DFT results

With r²SCAN, we obtain for Ti3AuC (Cmcm) a g(E_F) of 0.64 per eV per atom.
Calculations on FeLi3MnO6 (C2, monoclinic) with r²SCAN+U yield an effective mass of electrons at an angle of 4° to [10−1] of 2.5 m0, an effective mass of electrons at an angle of 6° to [101] of 3.3 m0 and an effective mass of electrons along the crystallographic b axis of 6.3 m0.
Calculations on a vanadium substitutional on bismuth in AgBi2ClSe3 (P2_1/m, monoclinic) (crystallographic site 2e, x/a = 0.53, y/b = 0.25, z/c = 0.34) with r²SCAN+rVV10 with HSE06 band edges yield a (1+/2+) defect level above the top of the valence band of 0.18 eV, a (1+/2+) defect level below the bottom of the conduction band of 0.93 eV, a (0/1+) defect level above the top of the valence band of 0.48 eV, a donor ionization energy (0/1+) of 0.62 eV, an acceptor ionization energy (1-/0) of 0.71 eV and a (1-/0) defect level below the bottom of the conduction band of 0.40 eV.
Calculations on GeMoSi (P4/nmm, tetragonal) with r²SCAN yield a real part of the dielectric function at 633 nm of 23 and an ε_2 at 633 nm of 11.
With r²SCAN+rVV10, we obtain for plutonium tetraiodide (PuI4) (P-1, triclinic) a net magnetization of 0.00 μB/atom.
Calculations on a silicon substitutional on germanium complexed with an yttrium substitutional on germanium in alpha-quartz germania with HSE (remark: Si_Ge–Y_Ge can rearrange into a lower defect; the host may rearrange around Si_Ge–Y_Ge(+1); another spin is within 0.1 eV) yield a total magnetization for charge state q = +1 of 2 Bohr magnetons.
Calculations on a carbon substitutional on oxygen in Ba3N2OZn (P4/mmm, tetragonal) (at the allowed chemical potentials that minimize its formation energy) with r²SCAN with HSE06 band edges (remark: further charges may be stable) yield a defect formation energy ΔH_D,q (q = 0, E_F = E_V) of 4.50 eV, a defect formation energy ΔH_D,q (q = -1, E_F = E_V) of 5.09 eV and a defect formation energy ΔH_D,q (q = -2, E_F = E_V) of 6.40 eV.
With r²SCAN, we obtain for CuNaSe3 (C2/c, monoclinic) a colour parameter L* of 64, a CIELAB a* of 0.00, a CIE b* of 14 and a colour coordinate C* (CIELAB) of 14.
Calculations on AlSb (F-43m) (+2% uniaxial strain along [110]) with GGA-PBEsol yield a computed energy gap of 0.98 eV. In the lab, unstrained AlSb (F-43m) shows a band gap of 1.6 eV.
With r²SCAN+U+rVV10, we obtain for Cl6K2NaV (Fm-3m, cubic) an E above hull of 16 meV atom⁻¹ and a mass per unit volume of 2.40 g/cc.
Calculations on Co5IrTi6 (Immm, orthorhombic) with GGA-PBEsol yield a volume of 13.1 Å³ per atom.
With r²SCAN+U, we obtain for KO5PuRb2 (Immm, orthorhombic) a net magnetization of 0.00 μB/atom.
Calculations on a neodymium substitutional on barium in Ba2O8Sn3 (C2/m, monoclinic) with HSE (remark: further charges may be stable; 4f levels left out) yield a (0/1+) defect level above the top of the valence band of 3.81 eV and a donor ionization energy (0/1+) of 0.05 eV.
With r²SCAN+rVV10, we obtain for Br7InNa2Pb2 (Imm2, orthorhombic) an EFG tensor eigenvalue V_zz for Na of -0.059 ×10²¹ V/m², an asymmetry parameter η of the Na EFG tensor of 0.56, an abs(C_Q) for Na of 0.148 MHz, a highest-frequency Na NQR line of 0.078 MHz, an EFG tensor eigenvalue V_zz for Pb of -4.67 ×10²¹ V/m² and an asymmetry parameter η of the Pb EFG tensor of 0.92.
With rev-vdW-DF2, we obtain for C5H3Cl2HgI2Bi (C2/c, monoclinic) (remark: doubtful: it includes the strain energy of another functional's geometry) a formation energy of 0.02 eV/atom.
Calculations on FeNiSn4 (P4/mcc, tetragonal) with r²SCAN yield an average Bader charge of Fe of -0.03 e, an average Bader charge of Ni of -0.37 e and an average Bader charge of Sn of 0.10 e.